Calculated properties

## Li₂SrAl₂O₂N₂ (P4₂/m)
an estimate of Ce³⁺'s light (PBEsol ΔSCF and a learned potential's force constants, scaled to measurement) results
estimated energy of Ce³⁺'s 5d-4f emission: 2.47 eV